LaAl$_{2}$Ge$_{2}$ in P$\bar{3}$m1, +2% uniaxial strain along [0001], other dimensions held by DFT (PBEsol) → ρλ product along [001] 56.40 10⁻¹⁶ Ω m², energy difference ΔE with respect to the unstrained lattice 3.426 meV per atom, longitudinal stress in uniaxial tension (+) or compression (−) 2.375 GPa
BaCuSeF in P4/nmm by r²SCANh → computed direct band gap 2.44 eV, ρ 6.07 g/cm^3, signed distance to the hull of all other phases (positive above) -30 meV per atom; vs measured: band gap 3.0 eV (298 K, bulk sample, undoped)
Cs$_{2}$TlTaS$_{4}$ in P2$_{1}$2$_{1}$2 by r²SCAN+rVV10 → volume 33.1 Å3/atom
HfTi3CN3 in Pm-3m by r²SCAN, from the optical spectrum → Drude plasma frequency 6.46 eV
Hf$_{6}$OsSb$_{2}$ in P$\bar{6}$2m by PBEsol, at 300 K with vibrations → PBEsol volume at 300 K including vibrational effects 20.80 Å3/atom
LiMnSi$_{2}$O$_{6}$ in Cmce by r²SCAN+U+rVV10 → total magnetic moment per atom 0.00 μB per atom
NbW$_{2}$Ni$_{3}$B$_{3}$ in Amm2 by DFT (PBE) → ρ 11.55 g/cm^3, signed distance to the hull of all other phases (positive above) 89 meV per atom, E$_{coh}$ 6.68 eV/atom, electronic density of states at the Fermi level N(E$_{F}$) 0.69 per eV per atom
ScReGe$_{2}$ in Pbam by r2SCAN meta-GGA → transport spin polarization (negative if minority spins dominate) 0.0 %
Hg$_{3}$Te$_{2}$O$_{4}$F$_{4}$ in P$\bar{1}$ by HSE06 hybrid DFT → volume 21.3 Å3/atom
Ni$_{2}$SiO$_{4}$ (nickel orthosilicate) in Fd$\bar{3}$m by r²SCAN+U → bulk modulus B$_{0}$ 224 GPa; vs measured: bulk modulus 223 GPa (γ, spinel, powder, isothermal, assumed K' = 4.0, hydrostatic X-ray compression)
Al$_{2}$(CN$_{2}$)$_{3}$ in C2/m by r2SCAN meta-GGA → ρ 2.48 g/cm^3, signed distance to the hull of all other phases (positive above) 96 meV per atom, E$_{coh}$ 5.84 eV/atom
TaNbBN in Cmcm by DFT (PBE) → total magnetic moment per atom 0.00 μB per atom
NiMnO$_{3}$ in Pm$\bar{3}$m by r2SCAN meta-GGA → volume 9.7 Å3/atom
SrHgS$_{2}$ in R$\bar{3}$m by HSE06 hybrid DFT → computed direct band gap 3.78 eV
Nb$_{5}$SiC$_{6}$ in P31m by r2SCAN meta-GGA → density of states within about 0.4 eV of the Fermi energy 0.359 states/eV per atom
SnSiS$_{2}$Se$_{2}$ in P2/m by rev-vdW-DF2 → min. optical phonon freq. at Γ (imag. as negative) 91.90 1/cm
TaNbP$_{2}$ in P4/mmm by TPSS (remark: doubtful) → mean magnitude of the group velocity on the Fermi surface 6.355 10⁵ m/s
ScIr3B in Pm-3m by PBEsol with the coupling to phonons → electronic heat capacity coefficient γ$_{el}$ 6.64 mJ/(mol K²)
Li2Mg3Mn2N4 in Pmm2 by r2SCAN meta-GGA → total magnetic moment per atom 0.00 μB per atom
TiCoBi in F$\bar{4}$3m by DFT (PBEsol) → volume 17.5 Å3/atom
zinc-blende ZnS in F-43m, +1.2% biaxial strain in the (001) plane by DFT (PBE) → energy difference ΔE with respect to the unstrained lattice 1.349 meV per atom, average in-plane stress (tensile positive) 1.029 GPa
BaSrRh4Ge4 in P4/mmm, no spin by r2SCAN meta-GGA → ρ 7.60 g/cm^3, E$_{coh}$ 4.95 eV/atom, electronic density of states at the Fermi level N(E$_{F}$) 0.25 per eV per atom
HfSn$_{5}$N$_{8}$ in F$\bar{4}$3m by DFT (PBEsol) → conduction-band effective mass 0.13 mₑ
hexagonal YPO4 in P6222 by HSE06 hybrid DFT → computed direct band gap 7.26 eV; vs measured: YPO4 (I41/amd): optical gap 8.55 eV (powder, 7 K, exciton peak in VUV luminescence excitation spectrum)